Calculated properties

DFT-r2SCAN predicts that Ti4Co3Zn (space group Pmmm) has an energy above hull (E_hull) of 37 meV/atom, a cohesive energy (E_coh) of 4.63 eV atom⁻¹, an electronic DOS g(EF) of 0.60 per eV per atom, an unrenormalised electronic heat capacity coefficient of 11.36 mJ/(mol K²) and a ρ_calc of 6.51 g/cm3.

PBEsol+DMFT gives Ti2MoWCo6Pt6 (space group I-42m) a coefficient of the T-linear term in the electronic heat capacity of 112.58 mJ/(mol K²).

DFT-r2SCAN predicts that Ta2SiH (space group I4/mcm) has an energy above hull (E_hull) of 0.0 meV/atom, a cohesive energy (E_coh) of 6.23 eV atom⁻¹, an electronic DOS g(EF) of 0.40 per eV per atom, an unrenormalised electronic heat capacity coefficient of 3.80 mJ/(mol K²), a ρ_calc of 13.07 g/cm3 and a formation energy with SOC of -0.508 eV atom⁻¹.

PBEsol+DMFT predicts that Co2AlSi2 (space group P-3m1) has a coefficient of the T-linear term in the electronic heat capacity of 3.890 mJ/(mol K²).

PBEsol+DMFT gives RhSn2 (space group I4/mcm) a coefficient of the T-linear term in the electronic heat capacity of 2.913 mJ/(mol K²).

DFT-r2SCAN predicts that Ca2Pd3Au (space group R-3m) has an energy above hull (E_hull) of 0.0 meV/atom, a cohesive energy (E_coh) of 4.06 eV atom⁻¹, an electronic DOS g(EF) of 0.39 per eV per atom, an unrenormalised electronic heat capacity coefficient of 5.46 mJ/(mol K²), a ρ_calc of 8.53 g/cm3 and a formation energy with SOC of -0.752 eV atom⁻¹.

DFT-r2SCAN predicts that Hf2TiNiPd3As4 (space group Pm) has an energy above hull (E_hull) of 23 meV/atom, a cohesive energy (E_coh) of 4.96 eV atom⁻¹, an electronic DOS g(EF) of 0.14 per eV per atom, an unrenormalised electronic heat capacity coefficient of 3.5 mJ/(mol K²), a ρ_calc of 9.57 g/cm3 and a formation energy with SOC of -0.793 eV atom⁻¹.

PBEsol+DMFT gives Sc4MoIr3 (space group I4/mmm) a coefficient of the T-linear term in the electronic heat capacity of 25.144 mJ/(mol K²).

DFT-r2SCAN gives Y2Pd4ZnSi3 (space group P-4m2) an energy above hull (E_hull) of 34 meV/atom, a cohesive energy (E_coh) of 4.90 eV atom⁻¹, an electronic DOS g(EF) of 0.46 per eV per atom, an unrenormalised electronic heat capacity coefficient of 10.8 mJ/(mol K²) and a ρ_calc of 7.23 g/cm3.

DFT-r2SCAN predicts that CaMgIn2 (space group Fm-3m) has an energy above hull (E_hull) of 70 meV/atom, a cohesive energy (E_coh) of 2.52 eV atom⁻¹, an electronic DOS g(EF) of 0.28 per eV per atom, an unrenormalised electronic heat capacity coefficient of 2.64 mJ/(mol K²) and a ρ_calc of 4.85 g/cm3.

DFT-r2SCAN predicts that Zr2CuZn3 (space group P6_3/mmc) has an energy above hull (E_hull) of 21 meV/atom, a cohesive energy (E_coh) of 3.59 eV atom⁻¹, an electronic DOS g(EF) of 0.45 per eV per atom, an unrenormalised electronic heat capacity coefficient of 6.42 mJ/(mol K²) and a ρ_calc of 7.56 g/cm3.

r2SCAN+rVV10 predicts that KSn(C2O4)F (space group P21/c) has a heat capacity at constant volume (50 K) of 46.8 J/(mol K), a heat capacity at constant volume (100 K) of 90.0 J/(mol K), a heat capacity at constant volume (200 K) of 132.3 J/(mol K), a heat capacity at constant volume (298 K) of 154.8 J/(mol K), a heat capacity at constant volume (600 K) of 190.8 J/(mol K) and a heat capacity at constant volume (1000 K) of 208.8 J/(mol K).

harmonic phonons (r2SCAN+U, with PBEsol+U's Born charges) gives Mn3O4 (space group I41/amd) a high-to-low edge ratio of the lowest vibrational band gap in r2SCAN with a Hubbard U correction (1 if no gap exists) of 1, a vibrational zero-point energy at the r2SCAN+U level of 66.0 meV/atom, a vibrational entropy at 298 K (r2SCAN+U) of 128.1 J/(mol K) and a harmonic lattice specific heat at T = 298 K at the r²SCAN+U level of 134.4 J/(mol K). Experimentally, Mn3O4 (I41/amd) has a standard entropy of 156 J/(mol K) (298 K) and a heat capacity of 139.7 J/(mol K) (298.15 K, evaluated table of thermochemical data).

r2SCAN+rVV10 predicts that Pr3TiSb5 (space group P6_3/mcm) (remark: 4f levels left out) has an energy above hull (E_hull) of 25 meV/atom, an electronic DOS g(EF) of 0.35 per eV per atom, an unrenormalised electronic heat capacity coefficient of 7.47 mJ/(mol K²), a ρ_calc of 7.38 g/cm3 and a formation energy with SOC of -1.092 eV atom⁻¹.

DFT-r2SCAN gives Hf2Co5GaB2 (space group P4/mbm) an energy above hull (E_hull) of 2 meV/atom, a cohesive energy (E_coh) of 5.66 eV atom⁻¹, an electronic DOS g(EF) of 0.35 per eV per atom, an unrenormalised electronic heat capacity coefficient of 8.1 mJ/(mol K²), a ρ_calc of 10.96 g/cm3 and a formation energy with SOC of -0.505 eV atom⁻¹.

DFT-r2SCAN predicts that La2Pt4Ga5 (space group Fmmm) has an energy above hull (E_hull) of 83 meV/atom, a cohesive energy (E_coh) of 5.01 eV atom⁻¹, an electronic DOS g(EF) of 0.31 per eV per atom, an unrenormalised electronic heat capacity coefficient of 8.0 mJ/(mol K²), a ρ_calc of 10.96 g/cm3 and a formation energy with SOC of -0.917 eV atom⁻¹.

r2SCAN+rVV10 predicts that a-Sn0.42In0.37Zn0.21O1.6 (remark: a learned potential made the glass) has a S_vib(300 K) of 2.57 k_B per atom and a zero-point energy of 63.8 meV/atom.

DFT-r2SCAN gives Cu2Al2SeS3 (space group C2) a phonon entropy Sph(50 K) of 23.2 J/(mol K), a phonon entropy Sph(100 K) of 72.0 J/(mol K), a phonon entropy Sph(200 K) of 159.2 J/(mol K), a phonon entropy Sph(298 K) of 225.6 J/(mol K), a phonon entropy Sph(600 K) of 355.2 J/(mol K) and a phonon entropy Sph(1000 K) of 455.2 J/(mol K).

PBEsol+DMFT gives Ir2Co2SiGe (space group P4/nmm) (2 + 2 superlattice) a coefficient of the T-linear term in the electronic heat capacity of 26.172 mJ/(mol K²).

DFT-r2SCAN predicts that CsK2Yb(PO4)2 (space group P-3m1) has a heat capacity at constant volume (50 K) of 77 J/(mol K), a heat capacity at constant volume (100 K) of 150 J/(mol K), a heat capacity at constant volume (200 K) of 217 J/(mol K), a heat capacity at constant volume (298 K) of 256 J/(mol K), a heat capacity at constant volume (600 K) of 312 J/(mol K) and a heat capacity at constant volume (1000 K) of 335 J/(mol K).

DFT-r2SCAN predicts that Cr6AlSn (space group R-3) has an energy above hull (E_hull) of 163 meV/atom, a cohesive energy (E_coh) of 3.38 eV atom⁻¹, an electronic DOS g(EF) of 0.53 per eV per atom, an unrenormalised electronic heat capacity coefficient of 9.92 mJ/(mol K²), a ρ_calc of 6.07 g/cm3 and a formation energy with SOC of 0.092 eV atom⁻¹.

DFT-r2SCAN gives TiCuIn (space group P6_3/mmc) an energy above hull (E_hull) of 58 meV/atom, a cohesive energy (E_coh) of 3.81 eV atom⁻¹, an electronic DOS g(EF) of 0.71 per eV per atom, an unrenormalised electronic heat capacity coefficient of 5.04 mJ/(mol K²) and a ρ_calc of 7.51 g/cm3.

DFT-r2SCAN gives SnRuSe (space group P2_1/c) an energy above hull (E_hull) of 88 meV/atom, a cohesive energy (E_coh) of 4.28 eV atom⁻¹, an electronic DOS g(EF) of 0.69 per eV per atom, an unrenormalised electronic heat capacity coefficient of 4.86 mJ/(mol K²), a ρ_calc of 8.13 g/cm3 and a formation energy with SOC of -0.254 eV atom⁻¹.

DFT-r2SCAN predicts that V3N2 (space group R-3c) has a heat capacity at constant volume (50 K) of 5.5 J/(mol K), a heat capacity at constant volume (100 K) of 30.0 J/(mol K), a heat capacity at constant volume (200 K) of 69.5 J/(mol K), a heat capacity at constant volume (298 K) of 91.5 J/(mol K), a heat capacity at constant volume (600 K) of 114.5 J/(mol K) and a heat capacity at constant volume (1000 K) of 121.0 J/(mol K).